DFT results

Mg9InSn2 in P4/mmm
functional: DFT (r2SCAN)
ρλ figure of merit along the worst transport axis: 14.1 ×10⁻¹⁶ Ω m²

AgCuO₂ in C2/m, F replacing O (FO)
functional: r²SCAN with HSE06 band edges
transition level ε(0/1+) measured from the VBM: 0.49 eV
transition level ε(0/1+) measured down from the CBM: 0.40 eV

C₇H₁₆N₂O₉ in P2₁2₁2
functional: r²SCAN+rVV10
average net Bader charge per C atom: 1.08 e
average net Bader charge per H atom: 0.38 e
average net Bader charge per O atom: -1.25 e
average net Bader charge per N atom: -1.17 e

alpha-Ta5Si3 in I4/mcm
functional: RPBE
cell volume per atom: 16.3 Å^3/atom
lab value: volume 15.44 Å³/atom (diffraction)